Calculated properties

formula & symmetry & case & method & remark & result & measured \\
\hline
rhodium(III) bromide (RhBr3) & No. 12 & - & r2SCAN+rVV10 shifted to the HSE06 gap & - & static index of refraction (electronic only) 2.48; electronic dielectric constant 6.14; RI at 589 nm 2.73; double refraction at long wavelengths 0.178; refractive-index anisotropy at 589 nm 0.238; E_onset (direct absorption, α = 1/μm) 2.71 eV & - \\
phosphenic fluoride (PO2F) & No. 19 & negative charge carriers (e⁻) & r2SCAN with spin–orbit coupling & - & Seebeck coefficient S at T = 600 K and doping concentration 1e+18 cm⁻³ -516 uV/K; Seebeck coefficient S at T = 600 K and doping concentration 1e+19 cm⁻³ -319 uV/K; Seebeck coefficient S at T = 600 K and doping concentration 1e+20 cm⁻³ -140 uV/K & - \\
Bi3AuPd4Ba2 & No. 115 & - & r2SCAN+rVV10 & - & DOS at E_F with SOC 0.47 per eV per atom & - \\
aluminum phosphate (AlPO4) & No. 2 & - & r2SCAN shifted to the HSE06 gap & - & static index of refraction (electronic only) 1.35; electronic dielectric constant 1.82; RI at 589 nm 1.35; double refraction at long wavelengths 0.002; refractive-index anisotropy at 589 nm 0.002; reciprocal dispersive power 85 & AlPO4 (P3221): electronic permittivity 2.35 (along c, optical value quoted from Weber's handbook); AlPO4 (berlinite, hexagonal, P3121): refractive index 1.529 (at 589 nm) \\
Au3Zr2Mg & No. 123 & on the lattice of MgTi2Au3 & HSE & - & theoretical VBM–CBM gap 0.00 eV & - \\
Au2BaF12 & No. 1 & - & r2SCAN+rVV10 & - & 24 component of the elastic stiffness tensor in Voigt notation -0.1 GPa; 25 component of the elastic stiffness tensor in Voigt notation -1.2 GPa; 26 component of the elastic stiffness tensor in Voigt notation 0.0 GPa; 34 component of the elastic stiffness tensor in Voigt notation -2.2 GPa; 35 component of the elastic stiffness tensor in Voigt notation -0.1 GPa; 36 component of the elastic stiffness tensor in Voigt notation -0.8 GPa & - \\
GaZn3Y4 & No. 166 & +3.6% uniaxial strain along [1-100] & GGA-PBEsol & - & atomic volume 22.2 A^3/atom & - \\
wurtzite zinc sulfide & No. 186 & on the r2SCAN+D4 structure & r²SCAN & - & electronic dielectric constant 5.38 & ZnS (zincblende, F-43m): electronic permittivity 5.35 \\
Mo2AlBa5O11 & No. 62 & - & r2SCAN+U & - & E(VB) − E(VB−1) in the spin channel of the valence-band maximum 0.00 eV & - \\
Fe7Pd2 & No. 162 & on the lattice of Co2Fe7 & r²SCAN & doubtful: the cells may be in different spin or electronic states, so their differences needn't come from the stated change & lowest optical phonon frequency at Γ (imaginary shown as negative) 26.54 cm⁻¹ & - \\
NiBa2TeO6 & No. 166 & - & r2SCAN+U & - & energy above the convex hull 0.0 meV atom⁻¹; calculated density 6.61 g/cm³; ΔH_f (incl. SOC) -2.196 eV/atom & - \\
ZnAg2BaF8 & No. 2 & - & r²SCAN & - & dE_g/dP 5.6 meV/GPa; theoretical bandgap volume deformation potential α_V -0.25 eV; theoretical volume deformation potential of the minimum direct band gap -0.41 eV; log-log slope of magnetic moment versus volume 0.00; K 44.6 GPa & - \\
Ag2SiTe3 & No. 36 & - & HSE06 with spin–orbit coupling & - & intrinsic electrical conductivity divided by the relaxation time at 600 K 7.1e-05 ×10¹⁸ per Ω m s; intrinsic electrical conductivity divided by the relaxation time at 900 K 0.0058 ×10¹⁸ per Ω m s & - \\
BaAg2SnTe4 & I-42m & - & r2SCAN+rVV10 & - & calculated density 6.10 g/cm³; energy relative to the most stable decomposition products 47 meV atom⁻¹; energy of cohesion 3.37 eV/atom; DOS(E_F) 0.02 per eV per atom & - \\
Li3LaBi2 & P-3m1 & - & r²SCAN & - & V_zz(La) -1.69 ×10²¹ V/m²; asymmetry parameter η of the La EFG tensor 0.00; modulus of the lanthanum nuclear quadrupole coupling e²Qq/h 8.41 MHz; maximum lanthanum nuclear quadrupole resonance (NQR) frequency 1.80 MHz; V_zz(Bi) 3.28 ×10²¹ V/m²; asymmetry parameter η of the Bi EFG tensor 0.00 & - \\
MnMgSb2S4Br2 & No. 12 & - & r2SCAN+rVV10 & - & V_zz(Br) -9.36 ×10²¹ V/m²; asymmetry parameter η of the Br EFG tensor 0.15; modulus of the bromine nuclear quadrupole coupling e²Qq/h 69.8 MHz; maximum bromine nuclear quadrupole resonance (NQR) frequency 35.1 MHz & - \\